{"compound": "Y2HfZrSb2", "space_group": "P-4m2", "method": "r²SCAN", "volume [A^3/atom]": 25.3}
{"compound": "Ba3Ge4Ir4", "space_group": "I-43m", "method": "r²SCAN", "magnetization M [μB per atom]": 0.00}
{"compound": "BaMg4Sb4Sr", "space_group": "C2/m", "method": "GGA-PBEsol", "remark": "doubtful", "average electron effective mass [m_e]": 0.31}
{"compound": "F6K2LiY", "space_group": "Fm-3m", "method": "HSE", "calculated minimum direct energy gap [eV]": 9.10}
{"compound": "InTiTaO6", "space_group": "P21/c", "method": "HSE", "formation enthalpy [eV/atom]": -2.69}
{"compound": "InLa3S6", "space_group": "Pnn2", "method": "r²SCAN", "remark": "without LO-TO splitting", "ω_max(Γ) [cm^-1]": 369}
{"compound": "Pt2V", "space_group": "Cmcm", "method": "GGA-PBEsol", "crystal density [g/cm³]": 17.25, "density of states at the Fermi energy [per eV per atom]": 0.64}
{"compound": "Li2O (lithium oxide)", "space_group": "Fm-3m", "system": "-1% equibiaxial strain in (001)", "method": "GGA-PBEsol", "volume [A^3/atom]": 7.8, "expt.": "unstrained Li2O (Fm-3m): volume 8.22 Å³/atom (diffraction)"}
{"compound": "CoTeO3 (cobalt tellurite)", "space_group": "Pnma", "method": "r2SCAN+U", "volume [A^3/atom]": 12.2}
{"compound": "B2C2Lu", "space_group": "P4/mbm", "method": "GGA-PBE", "formation enthalpy [eV/atom]": -0.39}
{"compound": "CsCl-type RuSi", "method": "PET-OMAD-S (machine-learned potential)", "K0 [GPa]": 250}
{"compound": "FH2NaO7S2", "space_group": "P-1", "method": "r2SCAN+rVV10", "magnetization M [μB per atom]": 0.00}